Simulation summary

monoclinic Co3(AsO4)2·8H2O [No. 12] by r2SCAN+U+rVV10 => average Bader volume per Co atom 9.2 Å3, average Bader volume per H atom 1.7 Å3, average Bader volume per As atom 7.5 Å3, average Bader volume per O atom 14.7 Å3
rhombohedral Ga1 In6 Sb7 [No. 160] by LDA => near-Fermi-level density of states (DOS, window half-width ≈ 0.4 eV) 0.073 states/eV per atom
orthorhombic F1 O4 P1 Sn1 [No. 62], electrons by r2SCAN + SOC => Seebeck coefficient at 900 K and a carrier concentration of 1e+18 cm⁻³ -546 uV/K, Seebeck coefficient at 900 K and a carrier concentration of 1e+19 cm⁻³ -349 uV/K, Seebeck coefficient at 900 K and a carrier concentration of 1e+20 cm⁻³ -166 uV/K
Pt(111)/Ba3W2O9(01-12) stack by r2SCAN+rVV10 with HSE06 band edges (remark: this method failed a lab check: a barrier's change between two metals on one substrate) => Schottky barrier Φn 2.20 eV, Schottky barrier Φp 2.73 eV
tetragonal Al2 Pd5 Ta1 [No. 139] by r²SCAN => magnetic polarization J 0.018 T, DOS spin polarization at EF 18 %
TiPt3 on InGaAs2(001) by r²SCAN => interface energy E_int 0.82 J m⁻²
BiFe2SbO6 [Cmc21] by r2SCAN+U => maximum altermagnetic splitting ΔE_max 0.06 eV, average altermagnetic (AM) splitting of opposite-spin bands 0.012 eV, energy of the lowest non-altermagnetic order relative to the lowest altermagnetic order 4.3 meV per magnetic atom
GeSeTe [Immm], at 3 GPa by SOGGA => near-Fermi-level density of states (DOS, window half-width ≈ 0.2 eV) 0.271 states/eV per atom
β-GaSe [P63/mmc] by r2SCAN and r2SCAN+rVV10 => electronic dielectric constant 6.78, ionic contribution to the dielectric constant 2.07, RI 2.60, optical birefringence 0.343, sub-gap reflectivity R 0.198, electronic polarisability 7.73 Å³ per formula unit; vs experimental value: electronic permittivity 7.44 (hexagonal, in the basal plane); GaSe (phase not stated): refractive index 3 (at 514 nm, coarsely rounded value), size of the birefringence 0.35 (single crystal, approximate)
cubic O7 Sr2 Ta2 [No. 227], electrons by r2SCAN + SOC => peak relaxation-time-normalized power factor at 300 K 8.6 ×10¹⁰ W/(m K² s), peak relaxation-time-normalized power factor at 600 K 18 ×10¹⁰ W/(m K² s), peak relaxation-time-normalized power factor at 900 K 20 ×10¹⁰ W/(m K² s)
monoclinic Ga1 O4 Ta1 [No. 12] by r²SCAN => Ga phonon band center 236 cm-1, Ta phonon band center 197 cm-1, O phonon band center 469 cm-1
orthorhombic Ga1 Hf1 Zn1 Zr1 [No. 22] by optB88-vdW => near-Fermi-level density of states (DOS, window half-width ≈ 0.4 eV) 0.681 states/eV per atom
InSe/WSe2 van der Waals heterostructure by r2SCAN+rVV10 with HSE06 band edges (remark: this method failed a lab check: barrier for holes) => VBM of the bottom layer relative to the top layer 1.19 eV
epsilon-AuSn2 by r²SCAN => V/N 25 Å^3/atom; vs experimental value: volume 23.88 Å³/atom (diffraction)
orthorhombic Ca1 Cu2 O3 [No. 59], La at the Ca position, substitution level 1/8 by TM => near-Fermi-level density of states (DOS, window half-width ≈ 0.4 eV) 0.314 states/eV per atom
orthorhombic Lu2 O6 W1 [No. 19], interstitial Lu by HSE (remark: further charges may be stable) => transition level ε(2+/3+) measured from the VBM 3.56 eV, transition level ε(2+/3+) measured down from the CBM 1.41 eV, transition level ε(+/2+) measured from the VBM 3.92 eV, transition level ε(+/2+) measured down from the CBM 1.05 eV
monoclinic Ca2 Na1 Pu1 Te4 [No. 10] by r2SCAN+rVV10 => electron band mass 11.00 m_0
rhombohedral Cd1 Hg4 Mg2 S7 [No. 160] by r²SCAN => lowest Γ-point phonon frequency excluding acoustic modes (imaginary reported as negative) 16.79 cm-1
CaCu2F12 [P-4m2] by r2SCAN+rVV10 => electron band mass 0.96 m_0
In3Ga27Sn2O48 [P1] by r2SCANh => V/N 11 Å^3/atom
rhombohedral Ge5 I1 Te4 [No. 166] by r2SCAN+rVV10, from the Fermi surface => average plasma frequency 3.80 eV
trigonal As6 Ga5 In1 [No. 156] by HSE => calculated direct gap Eg,dir 0.845 eV, hole effective mass mh* harmonically averaged over directions 0.174 m_0
rhombohedral Cd6 S5 Te1 [No. 146], under uniaxial strain of +1% in the [1-100] direction, other dimensions fixed by r2SCANh => calculated band gap 1.9 eV
CaIn2S4 [Cccm] by r²SCAN => hydrostatic pressure coefficient of the energy gap 25.0 meV/GPa, calculated dE_g/d ln V -0.96 eV, calculated V(∂Eg^dir/∂V) -1.36 eV, bulk modulus 38.3 GPa
Fe4AlGaB4 [C2/m] by r²SCAN (remark: doubtful: two programs disagree under PBEsol) => lattice parameter b 5.740 angstrom, mean bond length at the Ga site for 2-fold coordination 2.264 angstrom
tetragonal Ga1 O6 Sb1 Sr2 [No. 87], N at the O position, on the 4e position, fractional coordinates 0, 0, 0.25 by r2SCAN with HSE06 band edges => 0–0 transition energy for hole capture starting from charge state -1 2.24 eV, Franck-Condon shift dFC for capture of a hole by a center of charge -1 1.01 eV, mean phonon energy ħω for hole capture at q = -1 50 meV, lower bound on the electron–phonon coupling strength (Huang–Rhys S) for hole capture at defect charge -1 20.3, classical hole capture barrier from the configuration coordinate diagram (initial charge -1) 0.37 eV, luminescence band maximum for radiative capture of a hole by the defect with charge -1 1.23 eV
ZnGaPS [R3m] by r2SCAN+rVV10 => B0 85 GPa
triclinic Ba4 N4 Ti1 [No. 2], N vacancy, lattice site 2i, frac. coords [0.08, 0.64, 0.14] by r2SCAN with HSE06 band edges (remark: further charges may be stable) => N_unpaired (q = +2) 1, N_unpaired (q = +1) 0.00
Sr2Mg5In5 [Pmmm] by r²SCAN => stiffness matrix element C11 75.9 GPa, stiffness matrix element C12 27.1 GPa, stiffness matrix element C13 23.9 GPa, stiffness matrix element C22 58.1 GPa, stiffness matrix element C23 23.1 GPa, stiffness matrix element C33 61.7 GPa
PbCdSTe [R3m] by r²SCAN => V/N 27 Å^3/atom
tetragonal Cu1 Mn1 Zr4 [No. 123] by GGA-PBEsol => ΔEf -0.1 eV atom⁻¹
orthorhombic Ce4 Ga1 S9 Sb1 [No. 41] by r²SCAN => distance to the convex hull 0.0 meV atom⁻¹, crystal binding energy relative to isolated atoms 5.01 eV atom⁻¹, ρ 4.76 g/cc; vs experimental value: Ce4 Ga1 S9 Sb1 (orthorhombic): density 4.831 g/cm³ (X-ray density)